[PET-OMAD-S+D3(BJ) (machine-learned potential)] LaZnSbS (R-3m), Ca incorporated on the La sublattice, 1 in 8: substitutional energy = 1.03 eV
[PET-MAD-S 1.6 (machine-learned potential)] AgAuCuTaTe₄ (P222): VRH shear modulus G = 13.83 GPa, VRH Young's modulus = 35.56 GPa, Poisson's ratio (Voigt–Reuss–Hill average) = 0.285, longitudinal wave velocity of the polycrystalline aggregate = 2.514 km/s, transverse acoustic velocity vT in polycrystalline form = 1.378 km/s, Debye temperature (elastic) = 146.9 K
[r2SCAN+rVV10 with HSE06 band edges] C2/c LuNbO₄ (010)/P4₂/mnm GeO₂ (100) stack: valence band discontinuity ΔEv (positive if higher in LuNbO₄) = 0.86 eV, conduction band discontinuity ΔEc (positive if higher in LuNbO₄) = 2.31 eV
[DFT-r2SCAN] Mn₂Co₂NiRhGa₂ (P-4m2) (remark: metallic, and in good metals electrons carry most of the heat): B/G = 2.08, longitudinal wave speed cL = 5.72 km/s, shear wave velocity = 3.10 km/s, average acoustic velocity = 3.46 km/s, Debye temperature θD = 446 K, amorphous limit of the lattice thermal conductivity = 1.2 W/(m·K)
[r2SCAN+rVV10] CsCe₂Se₅ (Cmcm): spin polarization of the current = 89 %
[DFT-r2SCAN] La₂Rh₃Cu₇ (P2/m): minimum Cu–Cu interatomic distance = 2.46 angstrom, nearest-neighbour bond length d(Rh–Cu) = 2.54 angstrom, nearest-neighbour bond length d(La–Cu) = 2.92 angstrom
[r2SCAN+U] CoP2O6 (C2/c): ⟨μ_spin(Co)⟩ including induced moments = 3 Bohr magnetons
[r2SCAN+rVV10] MgPNS₂ (P-3): net magnetization = 0.00 μB per atom
[r2SCAN+rVV10] Bi₂Se₂S (R3m) (remark: without LO-TO splitting): maximum zone-center phonon frequency (no LO-TO splitting) = 242 cm^-1
[BEEF-vdW] ZrHfAlC (P-3m1), on the lattice of ZrNbAlC: near-Fermi-level density of states (DOS, window half-width ≈ 0.2 eV) = 0.349 states/eV per atom
[DFT-r2SCAN] (100) Ba₂WO₅ surface (Pnma), terminated by BaO₂ (out of BaWO₂) over O, W (out of BaWO₂) and BaO, from the bulk band edges: surface EA = 1.83 eV
[DFT-r2SCAN] Ba₂ScHO₃ (I4mm), at 300 K: phonon frequency at which cumulative κ_lat reaches 50% of the total = 47 cm^-1, phonon frequency at which cumulative κ_lat reaches 90% of the total = 301 cm^-1
[r2SCAN+U] Ce4CmO9 (Imm2) (remark: One compound that might be among its lowest competing phases, Ce16O27 (from the Materials Project, space group P1, with 86 atoms in its primitive cell), went uncalculated, so the energy above the hull may be too low): energy above hull (E_hull) = 31 meV/atom
[r2SCAN+rVV10 with HSE06 band edges] Na₂PbI₄ (Cmmm), I interstitial, in the growth that favours it most: defect formation energy at the valence band maximum (q = +1) = 1.43 eV, defect formation energy at the valence band maximum (q = 0) = 2.71 eV, defect formation energy at the valence band maximum (q = -1) = 4.89 eV
[r2SCAN+U] Mg30ZnCrO32 (P4/mmm): average volume per atom = 9.3 Å³ per atom
[DFT-r2SCAN] CaInSe₂ (P4/mmm): frequency of the lowest Γ-point optical mode (negative values denote imaginary frequencies) = 55.47 cm^-1